| Compound | Symmetry | Functional | Result | experimental value |
|---|---|---|---|---|
| CdZn4Te4Se | #44 | r2SCAN+rVV10 | pressure derivative of the highest mode frequency 7.1 cm-1/GPa; Grüneisen parameter of the highest-frequency mode 1.73; lowest mode Grüneisen constant from 50 cm-1 upwards -1.4; bulk modulus 53 GPa | - |
| L10 iron platinum | #123 | r²SCAN | pressure derivative of the highest mode frequency 2.7 cm-1/GPa; Grüneisen parameter of the highest-frequency mode 2.48; lowest mode Grüneisen constant from 50 cm-1 upwards 2.48; bulk modulus 219 GPa | FePt (L1_0 tetragonal, P4/mmm): bulk modulus 231 GPa (300 K, high-pressure synchrotron powder XRD) |
| Ba4MnRuO8 | #65 | r2SCAN+U | pressure derivative of the highest mode frequency 7.0 cm-1/GPa; Grüneisen parameter of the highest-frequency mode 1.08; lowest mode Grüneisen constant from 50 cm-1 upwards 0.03; bulk modulus 106 GPa | - |
| CaAl2O4 | P21/c | r²SCAN | pressure derivative of the highest mode frequency 3.8 cm-1/GPa; Grüneisen parameter of the highest-frequency mode 0.36; bulk modulus 86 GPa | - |
| zirconium sulfocarbide MAX phase | - | r²SCAN | pressure derivative of the highest mode frequency 4.6 cm-1/GPa; Grüneisen parameter of the highest-frequency mode 1.41; lowest mode Grüneisen constant from 50 cm-1 upwards 0.87; bulk modulus 173 GPa | bulk modulus 186 GPa (powder, 295 K, synchrotron XRD in a diamond anvil cell to 46 GPa) |
| SmMgIn | #189 | r²SCAN | pressure derivative of the highest mode frequency 7.5 cm-1/GPa; Grüneisen parameter of the highest-frequency mode 1.60; lowest mode Grüneisen constant from 50 cm-1 upwards 0.9; bulk modulus 56 GPa | - |
| LaRhIn5 | #123 | r²SCAN | pressure derivative of the highest mode frequency 5.4 cm-1/GPa; Grüneisen parameter of the highest-frequency mode 2.20; lowest mode Grüneisen constant from 50 cm-1 upwards 1.0; bulk modulus 73 GPa | - |
| Ca3BiAs | #59 | r2SCAN+rVV10 | pressure derivative of the highest mode frequency 6.2 cm-1/GPa; Grüneisen parameter of the highest-frequency mode 0.98; lowest mode Grüneisen constant from 50 cm-1 upwards 0.6; bulk modulus 41 GPa | - |
| Co5GaAl4 | #123 | r²SCAN | pressure derivative of the highest mode frequency 3.8 cm-1/GPa; Grüneisen parameter of the highest-frequency mode 1.54; lowest mode Grüneisen constant from 50 cm-1 upwards 1.4; bulk modulus 174 GPa | - |
| alpha-PbO2-type zinc difluoride | - | r²SCAN | pressure derivative of the highest mode frequency 6.5 cm-1/GPa; Grüneisen parameter of the highest-frequency mode 1.40; lowest mode Grüneisen constant from 50 cm-1 upwards -2.8; bulk modulus 110 GPa | ZnF2 (P42/mnm): bulk modulus 105 GPa |
| Ta3Se4 | #176 | r²SCAN | pressure derivative of the highest mode frequency 2.0 cm-1/GPa; Grüneisen parameter of the highest-frequency mode 0.60; lowest mode Grüneisen constant from 50 cm-1 upwards 0.38; bulk modulus 79 GPa | - |
| SrInAs | #62 | r2SCAN+rVV10 | pressure derivative of the highest mode frequency 7.9 cm-1/GPa; Grüneisen parameter of the highest-frequency mode 1.63; lowest mode Grüneisen constant from 50 cm-1 upwards 0.3; bulk modulus 43 GPa | - |